| Formula | Symmetry | System | Functional | Remark | Result | experimental value |
|---|---|---|---|---|---|---|
| orthorhombic Ge6Hf5Sc5 | Amm2 | - | r²SCAN | - | average volume per atom 19.2 Å³ per atom | - |
| KBi(CO3)2 | P21 | - | HSE06 | - | calculated band gap Eg 5.59 eV | - |
| hexagonal BiIn2Ni6Sb | P-6m2 | neutral interstitial C atom (C_i), 30-atom supercell, elemental reference states | GGA-PBEsol | doubtful: a reported test of magnetic order or of stability may not show what is said of it | E_form 0.48 eV | - |
| orthorhombic Fe3Pt3Rh2 | Immm | - | r²SCAN | - | mean atoms-in-molecules (AIM) basin volume for Fe 10.0 Å³; mean atoms-in-molecules (AIM) basin volume for Rh 14.5 Å³; mean atoms-in-molecules (AIM) basin volume for Pt 17.7 Å³ | - |
| tetragonal Cs2HgSe2 | I4/mmm | - | HSE06 | - | average volume per atom 48.9 Å³ per atom | Cs2HgSe2 (Pbam): volume 39.83 Å³/atom (100 K, diffraction) |
| tetragonal FeMo4Ti5 | P4/mmm | - | MS1 | doubtful: it includes the strain energy of another functional's geometry | E_form -0.08 eV/atom | - |
| HgWO4 | C2/c | - | HSE06 | - | E_form -1.51 eV/atom | formation enthalpy -937 kJ/mol (298 K) |
| orthorhombic GeO4Ti | Cmmm | - | HSE06 | - | HSE06 bulk modulus 245 GPa; G_HSE06 138.2 GPa; Young's modulus E from the HSE06 hybrid functional 349 GPa | - |
| CoNi7Si8 | P-1 | - | r²SCAN | - | E_form -0.47 eV/atom | - |
| tetragonal Ba11C2N10 | P42nm | - | GGA-PBEsol | - | crystal density 5.31 g/cm3; ΔE vs. competing phases 48 meV per atom | - |
| hexagonal Cr3Hf2Ir | P63/mmc | - | r²SCAN | - | CIELAB lightness L* 80; a* (CIELAB colour) 0.00; colour coordinate b* 0.00; CIELAB chroma 1 | - |
| Na2Ni2FeO6 | C2/m | - | r2SCAN+U | - | separation of the two highest valence bands in the VBM spin channel 0.28 eV | - |
| Na2Fe2OSe2 | I4/mmm | - | r²SCAN | - | upper limit of the phonon spectrum 476 cm-1; average phonon frequency ⟨ω⟩ 178 cm-1; ΘD from the first moment of the phonon DOS 342 K; widest gap in the phonon density of states 57 cm-1; ZPE 33.2 meV per atom; constant-volume specific heat capacity at 298 K 0.489 J/(g K) | Debye temperature 277 K (polycrystal, calorimetric, T^3 term of low-temperature heat capacity) |
| cesium(110)/lanthanum bromide (10-10) | - | - | r2SCAN+rVV10 | this method failed a lab check: work of separation | work per unit area to separate the interface into two free surfaces 0.421 J/m^2 | - |
| tetragonal GePPd5 | P4/mmm | - | HSE06 | - | lowest zone-centre optic mode frequency (negative when imaginary) 75.70 cm-1 | - |
| orthorhombic CaCu6In6 | Immm | - | r²SCAN | - | Cu–Cu nearest-neighbor distance 2.67 Å; Cu–In nearest-neighbor distance 2.73 Å; Ca–In nearest-neighbor distance 3.09 Å | - |
| TiAgB | Cmcm | -1.2% biaxial strain in the (100) plane | r²SCAN | - | lowest zone-centre optic mode frequency (negative when imaginary) 147.7 cm-1 | - |
| orthorhombic C5H9GdN2O8 | C2221 | - | r2SCAN+rVV10 | - | normalized volume derivative of the magnetic moment, (V/M)(dM/dV) 0.00; hydrostatic bulk modulus 37.0 GPa | - |
| trigonal Al3AsGaN3 | P3m1 | (0001) plane strained biaxially by -2.4%, remaining dimensions unchanged | LDA | doubtful | energy relative to the unstrained structure 15.60 meV per atom | - |
| tetragonal O4PtZn2 | P4322 | - | r²SCAN | signs depend on the cell's orientation | piezoelectric charge coefficient d14 0.3 pC/N | - |
| RbKFe4S6 | Amm2 | - | r²SCAN | - | average Rb Bader charge 0.85 e; average K Bader charge 0.87 e; average Fe Bader charge 0.99 e; average S Bader charge -0.95 e | - |
| orthorhombic Ge2NiZr3 | Pnma | - | r²SCAN | - | D(EF) 0.56 per eV per atom | - |
| triclinic Po4RbSb2 | P-1 | Rb vacancy (V_Rb) | HSE06 | - | acceptor level (0/-) above Ev 0.00 eV; acceptor level (0/-) below Ec 0.51 eV | - |
| tetragonal O4SbV | I41/amd | - | r²SCAN | - | r2SCAN-calculated ε_inf 6.82 | - |
| orthorhombic F4FeNi | Cmmm | temperature: 300 | r2SCAN+U | - | r2SCAN+U BTE 4ph share of heat-carrying phonon scattering at room temperature 13.0 %; thermal-conductivity-weighted median phonon mean free path Λ50 at room temperature (Boltzmann transport, r2SCAN with Hubbard U) 15.3 nm | - |
| tetragonal CoPt5 | P4/mmm | - | r²SCAN | - | G 78.9 GPa; Young's modulus 214 GPa; Poisson's ratio σ 0.36; crystal density 19.5 g/cm3; hydrostatic bulk modulus 253 GPa; universal elastic anisotropy (AU) 0.85 | - |
| rhombohedral HfMgZr2 | R3m | - | r²SCAN | - | reflectance at a wavelength of 450 nm 53 %; reflectance at a wavelength of 550 nm 61 %; reflectance at a wavelength of 633 nm 62 %; reflectance at a wavelength of 650 nm 61 % | - |
| rhombohedral InSbTe2 | R3m | for T = 300 K | r2SCAN+rVV10 | - | lattice thermal conductivity κL in the a direction 0.77 W/(m·K); b-axis lattice thermal conductivity 0.77 W/(m·K); lattice thermal conductivity κl in the c direction 0.39 W/(m·K) | - |
| YAg2Sn2 | P4/nmm | - | r²SCAN | - | density of states at the Fermi energy including spin-orbit interaction 0.30 per eV per atom | - |
| tetragonal Nb2O6Ta | P42/mnm | - | GGA-PBEsol | - | magnetization M 0.00 μB/atom | - |
| tetragonal AlRh2Ta | P4/mmm | - | r²SCAN | - | lattice parameter a 2.885 Å; c-axis length 6.916 Å; crystal density 11.93 g/cm3; avg. NN distance rNN 2.623 Å; distance from rhodium to the closest atom in its first coordination shell 2.568 Å; d_max from Rh to its first coordination shell 3.119 Å | - |
| AgNb2Te4 | Pm | - | r2SCAN+rVV10 | metallic, and in good metals electrons carry most of the heat | bulk/shear modulus ratio 2.34; longitudinal sound velocity 3.46 km/s; transverse elastic wave velocity vt 1.81 km/s; average sound speed v_avg 2.02 km/s; θ_Debye 203 K; κph,min 0.45 W/(m·K) | - |